r²SCAN+U run on Ca4VF10 (C2/m) finished: T_N = 4.9 K, mean-field transition temperature T_MF = 11 K, Θ_CW = 1.2 K, spin wave (SW) bandwidth W_SW = 2.9 meV, max. magnon speed = 0.57 km/s
r²SCAN+U+rVV10 run on C4H6MnO5 (Pna21) finished: T_N = 14 K, mean-field transition temperature T_MF = 25 K, Θ_CW = -26 K, spin wave (SW) bandwidth W_SW = 2.6 meV, max. magnon speed = 1.4 km/s, slowest magnon speed = 0.79 km/s
r2SCAN meta-GGA run on Sc2Mg3Fe2 (Cmmm) finished: T_N = 1020 K, mean-field transition temperature T_MF = 1690 K, Θ_CW = 1620 K, spin wave (SW) bandwidth W_SW = 927 meV
r²SCAN+U run on CaYV2O6 (Pc) finished: T_N = 161 K, mean-field transition temperature T_MF = 228 K, Θ_CW = 72 K, spin wave (SW) bandwidth W_SW = 153 meV, max. magnon speed = 15 km/s
r²SCAN+rVV10 run on BaGdCuTe2Se (Cmcm) finished: T_N = 1.3 K, mean-field transition temperature T_MF = 3.3 K, Θ_CW = -3.3 K, spin wave (SW) bandwidth W_SW = 0.25 meV, max. magnon speed = 0.20 km/s
r2SCAN meta-GGA run on M-GdTaO4 finished: T_N = 2.2 K, mean-field transition temperature T_MF = 3.8 K, Θ_CW = -4.1 K, spin wave (SW) bandwidth W_SW = 0.27 meV, max. magnon speed = 0.11 km/s, slowest magnon speed = 0.07 km/s; vs measured: Curie-Weiss temperature -2.77 K (fitted from 50 to 300 K, by magnetic susceptibility, on a polycrystal)
r²SCAN+U run on AgFeF4 (Cmcm) finished: T_N = 148 K, mean-field transition temperature T_MF = 363 K, Θ_CW = -372 K, spin wave (SW) bandwidth W_SW = 38 meV, max. magnon speed = 17 km/s
r²SCAN+rVV10 run on GdSeI (Pmmn) finished: T_N = 2.9 K, mean-field transition temperature T_MF = 9.4 K, Θ_CW = -19 K, spin wave (SW) bandwidth W_SW = 0.96 meV, max. magnon speed = 0.64 km/s
r²SCAN+U run on CoPO4 (Pna21) finished: T_N = 43 K, mean-field transition temperature T_MF = 75 K, Θ_CW = -98 K, spin wave (SW) bandwidth W_SW = 12 meV, max. magnon speed = 4.4 km/s, slowest magnon speed = 2.7 km/s
r2SCAN meta-GGA run on NaPdF4 (P21/c) finished: T_N = 54 K, mean-field transition temperature T_MF = 138 K, Θ_CW = -147 K, spin wave (SW) bandwidth W_SW = 74 meV, max. magnon speed = 31 km/s
r2SCAN meta-GGA run on Mg14NiFeO16 (Pmmm) finished: T_N = 175 K, mean-field transition temperature T_MF = 413 K, Θ_CW = -346 K, spin wave (SW) bandwidth W_SW = 123 meV, max. magnon speed = 31 km/s, slowest magnon speed = 0.49 km/s
r²SCAN+U run on CaNi2O4 (P-1) finished: T_N = 14 K, mean-field transition temperature T_MF = 35 K, Θ_CW = -4.7 K, spin wave (SW) bandwidth W_SW = 28 meV, max. magnon speed = 4.6 km/s
r2SCAN meta-GGA run on La2CoAuN (P4/mmm) finished: T_N = 354 K, mean-field transition temperature T_MF = 748 K, Θ_CW = 404 K, spin wave (SW) bandwidth W_SW = 607 meV
r2SCAN meta-GGA run on V5CrAl2 (I4/mmm) finished: T_N = 330 K, mean-field transition temperature T_MF = 451 K, spin wave (SW) bandwidth W_SW = 491 meV, max. magnon speed = 86 km/s
r2SCAN meta-GGA run on Na2Cr2TiS6 (C2/m) finished: T_N = 34 K, mean-field transition temperature T_MF = 87 K, Θ_CW = 14 K, spin wave (SW) bandwidth W_SW = 21 meV, max. magnon speed = 4.4 km/s